Compound	Symmetry	System	Functional	Remark	Calculated lowest direct band-gap energy E_dir [eV]	experiment
cubic GeTi	F-43m	-	GW (G0W0@PBE)	-	0.481	-
rhombohedral FOY	R-3m	-	LDA	-	4.898	band gap 7.2 eV (powder)
cubic BN	-	at a pressure of 4 GPa	B3PW91	-	10.90	BN (hexagonal (layered), P63/mmc): smallest direct gap 6.42 eV (film, 300 K, photocurrent excitation spectroscopy)
trigonal CaGaHSi	P3m1	lattice fixed to that of SrGaSiH	HSE06	-	1.824	-
cubic O3W	Pm-3m	uniaxially strained by -1.5% along [001]	GGA-PBEsol	-	1.610	unstrained O3W (P21/c): smallest direct gap 3.5 eV (direct optical gap, photoelectrochemical)
rhombohedral LaO2Rb	R-3m	-	HSEsol	-	4.752	-
monoclinic ordered W0.5Mo0.5Se2	Cm	-	GLLB-SC	-	1.765	W0.5Mo0.5Se2 (alloy, P63/mmc): smallest direct gap 1.56 eV (optical absorption at room temperature)
2H-CSi	P63mc	biaxially strained by -1.5% in the (0001) plane	WC	-	4.078	unstrained CSi (3C, F-43m): smallest direct gap 6.0 eV (298 K)
trigonal ordered Sc0.5Ga0.5N	P3m1	-	HSE06	-	3.539	-
monoclinic PtS4Sn	P2/m	-	GGA-PBEsol	-	1.003	-
trigonal Al2C2Ca	P-3m1	-	GGA-PBEsol	-	1.836	-
CGe	-	2D sheet, 2L, θ = 180°, C atop Ge	GFN1-xTB (tight binding)	-	2.292	-
monoclinic GeO7Sc2Si	Cm	biaxially strained by +1.5% in the (001) plane	GGA-PBE	-	4.521	-
CuAu-ordered GaP0.5As0.5	P-4m2	biaxially strained by -1% in the (001) plane	HSE06	-	2.052	GaP0.5As0.5 (alloy, F-43m): smallest direct gap 2.04 eV (polycrystal, 1e+17 carriers per cm³, 300 K, electroreflectance)
rhombohedral MnO3Ti	R3c	-	GGA-PBEsol	-	0.869	-
rhombohedral ordered Sc0.75Ga0.25N	R-3m	lattice fixed to that of Sc3InN4	LDA (VWN)	-	1.485	-
hexagonal NaPSn	P63mc	-	GW (G0W0@PBE)	-	1.846	-
CaCN2	R-3m	-	r²SCAN	-	4.837	-
rhombohedral Ba2ClP	R-3m	-	HSE06@PBE	-	1.823	-
rock-salt NY	-	-	WC+SOC	doubtful: the gap is so narrow that the bands may be crossed or inverted	0.410	smallest direct gap 1.45 eV (powder, optical absorption edge)
rock-salt SSr	-	biaxially strained by +3% in the (111) plane	HSE06@PBE	-	3.945	unstrained SSr (NaCl type, Fm-3m): smallest direct gap 4.83 eV (single crystal, 2 K, direct gap at X point)
AlSb	F-43m	+3% biaxial strain in the (110) plane, other dimensions held	GGA-PBE	-	0.677	unstrained AlSb (F-43m): smallest direct gap 2.3 eV (300 K)
α-ClCs	Pm-3m	biaxially strained by +0.5% in the (111) plane	revPBE+D3	-	5.141	unstrained ClCs (Pm-3m): band gap 8.2 eV
WMo3S8	Pmm2	+2% biaxial strain in the (010) plane	HSE06@PBE	-	1.831	-